Computed values

Q: What does r²SCAN give for HfIrZn2 (Fm-3m)?
A: The volume is 15 Å³/atom.

Q: What does r²SCAN give for ordered Ge0.375Si0.625C (P3m1)?
A: The volume is 11 Å³/atom.

Task: estimate the r2SCAN+U result for Mn6Ti5Ge7O30 (P-1).
Answer: volume 12 Å³/atom

As measured, Sr2YFe3O8 (P4/mmm) has a volume of 12.52 Å³/atom (diffraction).
Task: estimate the r2SCAN+U result for Sr2YFe3O8 (P4/mmm).
Answer: volume 12 Å³/atom

Task: estimate the GGA-PBEsol result for CoIrAl2 (P4/mmm) (2 + 2 superlattice).
Answer: volume 12 Å³/atom

Measurements on BaPtGe3 (I4mm) find a volume of 21.31 Å³/atom (293 K, diffraction).
Task: estimate the GGA-PBEsol result for BaPtGe3 (Fmm2).
Answer: volume 21 Å³/atom

Q: What does r²SCAN give for MoWGe4 (Cmmm) (at 3 GPa)?
A: The volume is 15 Å³/atom.

Task: estimate the GGA-PBEsol result for chalcopyrite BeSiP2.
Answer: volume 16 Å³/atom

Task: estimate the PET-OMat-S (machine-learned potential) result for Ba2CaPbS4 (P2/m).
Answer: volume 29 Å³/atom

Measurements on Ti3Ir (Pm-3n) find a volume of 15.64 Å³/atom (diffraction).
Q: What does r²SCAN give for Ti3Ir (Fm-3m)?
A: The volume is 15 Å³/atom.

Task: estimate the r²SCAN result for ScTi4C4O (I4/mmm).
Answer: volume 10 Å³/atom

Task: estimate the SG4 result for ordered CoGa0.5Al0.5 (P4/mmm).
Answer: volume 11 Å³/atom

Q: What does r2SCAN+rVV10 give for ZrSn3Se6Te2 (P3m1)?
A: The volume is 28 Å³/atom.

Task: estimate the PET-OMat-S (machine-learned potential) result for V2CGe MAX phase (at 9 GPa).
Answer: volume 11 Å³/atom

Experimentally, unstrained GaN (P63mc) has a volume of 11.52 Å³/atom (diffraction).
Q: What does HSE06 give for wurtzite GaN (P63mc) (+1.2% uniaxial strain along [11-20])?
A: The volume is 11 Å³/atom.

Task: estimate the LAK result for V3Mo3Sn2 (R32).
Answer: volume 16 Å³/atom